{"compound": "barium hexaboride (BaB₆)", "space_group": "Pm3̄m, #221", "method": "r2SCAN", "B0 [GPa]": 150}
{"compound": "SrCa₂Mg₂Ga₂", "space_group": "R3̄m, #166", "method": "r2SCAN", "B0 [GPa]": 31}
{"compound": "melilite-type Ca₂MgGe₂O₇", "method": "r2SCAN", "B0 [GPa]": 85}
{"compound": "β-indium monoselenide", "space_group": "P6₃/mmc, #194", "method": "r2SCAN+rVV10", "B0 [GPa]": 28, "measured": "InSe (3-layer polytype, R3m): bulk modulus = 35 GPa (ultrasonic measurement)"}
{"compound": "barium pyroborate (Ba₂B₂O₅)", "space_group": "P2₁/c, #14", "method": "r2SCAN", "B0 [GPa]": 66}
{"compound": "SrAu₂Sn₂", "space_group": "I4/mmm, #139", "method": "PBEsol", "B0 [GPa]": 70}
{"compound": "Y₆As₂Te₃S", "space_group": "C2/m, #12", "method": "r2SCAN+rVV10", "B0 [GPa]": 77}
{"compound": "Zr₆MoRu₅", "space_group": "Cmmm, #65", "method": "r2SCAN", "B0 [GPa]": 186}
{"compound": "Dy₅Mg₂₄", "space_group": "I4̄3m, #217", "method": "r2SCAN", "B0 [GPa]": 42}
{"compound": "Sr₃BiN", "space_group": "P6₃/mmc, #194", "method": "r2SCAN+rVV10", "B0 [GPa]": 34}
{"compound": "La₃ScO₆", "space_group": "R3̄, #148", "method": "r2SCAN", "B0 [GPa]": 130}
{"compound": "Ca3Ga", "space_group": "P21/m", "method": "r2SCAN", "B0 [GPa]": 23}